{"compound": "rutile germanium dioxide", "space_group": "P42/mnm, #136", "system": "under uniaxial strain of +1.6% in the [001] direction, other dimensions fixed", "measured": "unstrained GeO2 (rutile, P42/mnm): band gap = 4.68 eV (10 K, optical absorption)", "method": "GW (G0W0 from r2SCAN)", "theoretical E_g (direct) [eV]": 3.827}
{"compound": "Ge5Si3", "space_group": "P-43m, #215", "method": "HSE06", "theoretical E_g (direct) [eV]": 1.093}
{"compound": "Ca2AlNbO6", "space_group": "I4/m, #87", "method": "HSE06", "theoretical E_g (direct) [eV]": 4.993}
{"compound": "C3H6MoN2O6", "space_group": "P21/m", "system": "at 4.5 GPa", "method": "DD-RSH-CAM", "theoretical E_g (direct) [eV]": 5.402}
{"compound": "CsInAs", "space_group": "C2/m, #12", "method": "r2SCANh", "theoretical E_g (direct) [eV]": 1.588}
{"compound": "8H-zinc sulfide", "space_group": "P63mc, #186", "measured": "band gap = 3.83 eV (8H)", "method": "PBEsol+D3(BJ)", "theoretical E_g (direct) [eV]": 1.941}
{"compound": "ZnAsS3", "space_group": "C2/m, #12", "method": "HSE06+D3(BJ)", "theoretical E_g (direct) [eV]": 2.803, "direction-averaged hole mass m_h (harmonic mean) [m₀]": 0.639, "VRH shear modulus G [GPa]": 23.66, "Young's modulus (Voigt–Reuss–Hill average) [GPa]": 59.30, "isotropic Poisson ratio (VRH)": 0.253}
{"compound": "ZnB2SiO6", "space_group": "R-3, #148", "system": "at the lattice parameters of NiB2SiO6", "method": "HSE06", "theoretical E_g (direct) [eV]": 7.644}
{"compound": "C10H2I2O2S2", "space_group": "P21/c, #14", "system": "under 4.5 GPa", "method": "HSE06+D3(BJ)", "theoretical E_g (direct) [eV]": 0.952, "direction-averaged hole mass m_h (harmonic mean) [m₀]": 0.986}
{"compound": "Ba2ScNaO4", "space_group": "P4/mmm, #123", "method": "r2SCAN0", "theoretical E_g (direct) [eV]": 2.812}
{"compound": "CsInTe2", "space_group": "C2, #5", "method": "B3PW91", "theoretical E_g (direct) [eV]": 2.860}
{"compound": "Mg3ZnPb2S4Se2", "space_group": "P1, #1", "method": "HSE06", "theoretical E_g (direct) [eV]": 2.744}
{"compound": "Na2SrGeCl6", "space_group": "R3, #146", "method": "HSE06", "theoretical E_g (direct) [eV]": 5.108}
{"compound": "Pt3MgO6", "space_group": "Cmmm, #65", "method": "HSE06", "theoretical E_g (direct) [eV]": 1.356}
{"compound": "Ga4AsPSb2", "space_group": "I-4, #82", "system": "ε_[100] = +1%, uniaxial", "method": "PBEsol+D3(BJ)", "theoretical E_g (direct) [eV]": 0.317}
{"compound": "K5LiSbAs", "space_group": "R3m, #160", "method": "HSE06", "theoretical E_g (direct) [eV]": 1.133}
{"compound": "β-magnesium silicide", "system": "under biaxial strain of +2% in the (111) plane", "measured": "unstrained Mg2Si (antifluorite, Fm-3m): smallest direct gap = 2.27 eV (E0 transition at k = 0, tentative assignment, electroreflectance)", "method": "r2SCAN0", "theoretical E_g (direct) [eV]": 3.225, "strain energy E_s [meV/atom]": 7.030, "half-trace of the in-plane stress tensor (compression negative) [GPa]": 2.700}
{"compound": "Zn2Ga3AlO8", "space_group": "R-3m, #166", "system": "applied [1-100]–[0001] shear of +3.6%", "method": "HSE06@PBE", "theoretical E_g (direct) [eV]": 4.708}
{"compound": "InAlP2", "space_group": "R3m", "system": "+3% biaxial strain in the (11-20) plane", "measured": "Al0.5In0.5P (alloy, F-43m): smallest direct gap = 2.61 eV (film, 6e+17 carriers per cm³, p-type cladding layer in laser structure, photoreflectance)", "method": "M11", "theoretical E_g (direct) [eV]": 6.420}
{"compound": "InAlBSb3", "space_group": "Cm, #8", "method": "r²SCAN", "remark": "doubtful: the gap is so narrow that the bands may be crossed or inverted", "theoretical E_g (direct) [eV]": 0.227}
{"compound": "Hf2Zr2S7Se", "space_group": "P3m1, #156", "method": "HSE03", "theoretical E_g (direct) [eV]": 1.666, "median photon energy of the optical transitions [eV]": 5.014}
{"compound": "Fr2NaLiSe2", "space_group": "P-4m2, #115", "system": "under uniaxial strain of +3% in the [100] direction, other dimensions fixed", "method": "sX-LDA", "theoretical E_g (direct) [eV]": 2.144, "median photon energy of the optical transitions [eV]": 5.659}
{"compound": "AgAl2AsSe2", "space_group": "I-4m2, #119", "method": "LC-ωPBE", "theoretical E_g (direct) [eV]": 6.751}
{"compound": "Sr3WSe6", "space_group": "C2/m", "method": "HSE06", "theoretical E_g (direct) [eV]": 0.625}